* antifluorite magnesium silicide, +3% [001] uniaxial strain, lateral dimensions fixed: HSE06 computed minimum direct band gap 2.354 eV [expt.: unstrained Mg2Si (Fm-3m): smallest direct gap = 2.17 eV]
* tetragonal lead aluminate (PbAl2O4) (No. 82): PBE D_calc 5.02 g/cm^3, energy above the convex hull of competing phases 58 meV atom⁻¹, cohesive energy Ec 5.60 eV atom⁻¹ [expt.: PbAl2O4 (P21): density = 5640 kg/m³, or 5.64 g/cm³]
* monoclinic Si2O3(OH)2·2H2O (No. 9): r2SCAN+rVV10 enthalpy of formation -1.83 eV atom⁻¹ [expt.: H6Si2O7 (phase not stated): formation enthalpy = -638 kcal/mol (298 K)]
* wurtzite aluminium phosphide (No. 186), Si substitutional on P, site fraction 1/18: rSCAN (remark: doubtful: the moment doesn't fit the electron count, so bands are partly filled on this k-mesh) net spin magnetization integrated over the cell 0.778 μB, largest atomic spin magnetic moment 0.115 μB
* tetragonal Ba2HfSe4 (No. 139): r2SCAN+rVV10 Fröhlich coupling constant for electrons 1.59, large electron polaron binding energy 35.3 meV, hole Fröhlich coupling constant α 2.76, large hole polaron binding energy 61.3 meV, average energy of the polar LO modes 21 meV, ε_static (polaron model input) 34.9
* AlAsO4 (I-4): r2SCAN D_calc 2.82 g/cm^3, energy above the convex hull of competing phases 13 meV atom⁻¹, cohesive energy Ec 5.13 eV atom⁻¹ [expt.: AlAsO4 (alarsite, P3121): density = 3.32 g/cm³]
* monoclinic Sr8NiSn (No. 5): r2SCAN enthalpy of formation -0.07 eV atom⁻¹
* skutterudite rhodium triarsenide: r2SCAN+rVV10 V/N 19.0 Å^3/atom [expt.: volume = 18.86 Å³/atom (diffraction)]
* rhombohedral antimony (No. 166): PBEsol a-axis lattice constant 4.325 angstrom, c 11.04 angstrom, D_calc 6.784 g/cm^3, mean nearest-neighbour distance 2.933 angstrom, shortest interatomic distance d_min 2.933 angstrom [expt.: a = 4.307, c = 11.273 Å (A7, 299 K), density = 6.62 g/cm³ (as-cast)]
* Au3Pd layer on the (111) face of iridium held at 150 °C: PBE mean d-band energy -3.63 eV, minimum exchange energy with the second layer 0.82 eV, stretching frequency ν(C–O) for top-site CO 2071 cm^-1, adsorbate desorption temperature 295 K
* Cs2Co2O5 (C2/m): r2SCAN+U D_calc 3.66 g/cm^3
* ThCr2B6 (Immm): phonons alone in r2SCAN, at 300 K electronic mean free path ℓ at T = 300 K calculated with r²SCAN 11.8 nm
* cubic Si7C (No. 215), B substitutional on Si (next to 1 C), site fraction 1/28: GFN1-xTB (tight binding) density of states within about 0.4 eV of the Fermi energy 0.281 states/eV per atom
* orthorhombic lutetium borate (LuBO3) (No. 63): HSE06 computed lowest direct bandgap 6.23 eV
* CuHFCl (R3m), sheet, 2 layers: r2SCAN+D3(BJ)-ATM cleaving energy 0.90 J/m²
* tetragonal Ca2TiGeN4 (No. 82): r2SCAN total magnetic moment per atom 0.00 Bohr magnetons per atom
* tetragonal TiTaC2 (No. 123): PBEsol enthalpy of formation -0.87 eV atom⁻¹
* trigonal Li2ZnGe3 (No. 156): r2SCAN, for the best-conducting or the mean polarisation lowest plasmon excitation energy (polarization-averaged or polarized along the best-conducting direction) 15.25 eV
* Cs3Na2Br5 (Pmmm): r2SCAN D_calc 3.58 g/cm^3, energy above the convex hull of competing phases 62 meV atom⁻¹, cohesive energy Ec 2.96 eV atom⁻¹
* vacancy-ordered double perovskite Rb2TiI6, start: r²SCAN: G0W0 from r2SCAN minimum direct band gap Eg (G0W0 on r2SCAN) 2.19 eV, r2SCAN-based G0W0 direct–fundamental gap difference 0.00 eV
* trigonal Sb2(NH3)O3 (No. 157): r2SCAN+rVV10 total magnetic moment per atom 0.00 Bohr magnetons per atom
* trigonal GeSi2O6 (No. 145): r2SCAN D_calc 3.21 g/cm^3, energy above the convex hull of competing phases 34 meV atom⁻¹, cohesive energy Ec 5.92 eV atom⁻¹
* monoclinic TlSn2F5 (No. 11): r2SCAN conduction-band density of states effective mass 2.43 mₑ, effective electron mass mn* in the direction of lowest mass 0.86 mₑ, largest principal value of the conduction-band effective mass tensor 3.21 mₑ, interband spacing to the next-higher band at the electron band edge 0.27 eV, density of states effective mass of holes mdh 3.98 mₑ, smallest principal effective mass of holes 1.31 mₑ
* Hg3ZrTe2Br6 (C2/c): r2SCAN+rVV10 D_calc 6.18 g/cm^3, energy above the convex hull of competing phases -17 meV atom⁻¹, cohesive energy Ec 2.76 eV atom⁻¹